Simulation summary

Formula	Space group	Case	Functional	Cell volume per atom [Å3/atom]	observed
LiSr2AgAs2	P-6m2	-	AM05	23.8	-
Rb4BiF	Cmcm	-	r2SCAN+rVV10	38.0	-
Mo3W4	R3m, #160	-	DFT-r2SCAN	15.8	-
Cr4WNb	Pmma, #51	-	PET-OMat-S (machine-learned potential)	13.5	-
C4H5F3O3	P-1, #2	pressurized to 6 GPa	rVV10	7.8	C4H5F3O3 (P-1) at ambient pressure: volume = 9.98 Å³/atom (100 K, diffraction)
stannite SnCdCu2S4	I-42m, #121	pressurized to 1.5 GPa	DFT-PBEsol	20.3	-
Pd5SbSe	P4/mmm, #123	-	DFT-r2SCAN	16.9	-
MoSbOF9	P21/c, #14	-	r2SCAN+rVV10	14.1	volume = 15.52 Å³/atom (diffraction)
AlGaZn3S6	R3m, #160	-	r2SCAN+D3(BJ)-ATM	19.2	-
ordered Cd0.25Zn0.75S0.25Se0.75	Cm, #8	-	DFT-HSE06	23.6	-
Mg2Zr2Hg	I4/mmm	-	DFT-HSE06	21.8	-
InPd2Se3	P-3m1, #164	-	DFT-r2SCAN	21.2	-
Ca4Y3ScSe8	R-3m	-	DFT-r2SCAN	24.3	-
HfCu6Ga6	Immm	-	DFT-r2SCAN	13.8	-
Ni5Rh3	I-4m2, #119	-	DFT-PBEsol	11.7	-
ordered Mg0.5Zn0.5Hf0.5Ti0.5N2	P2/m, #10	(001) in-plane biaxial strain of +1.2%	DFT-PBEsol	10.6	-
paramontroseite VO2	-	-	DFT-r2SCAN	10.6	volume = 11.21 Å³/atom (diffraction)
C4H5N3O2	P1, #1	pressurized to 4 GPa	rVV10	8.0	C4H5N3O2 (P1) at ambient pressure: volume = 9.69 Å³/atom (105 K, diffraction)
ordered Ba1.5Sr0.5SnS4	C2, #5	-	BEEF-vdW	30.7	-
inverse perovskite SnCa3O	-	-	DFT-r2SCAN	22.4	volume = 22.59 Å³/atom (diffraction)
Cu3Au4Mn2	C2/m, #12	-	DFT-r2SCAN	15.0	-
C10H16O5	P1, #1	pressurized to 0.5 GPa	rVV10	7.8	C10H16O5 (P1) at ambient pressure: volume = 8.60 Å³/atom (200 K, diffraction)
Pd3CoSr2Ge4	P-4m2, #115	-	DFT-PBEsol	18.7	-
La6Cu2C	P21/c	-	DFT-r2SCAN	28.8	-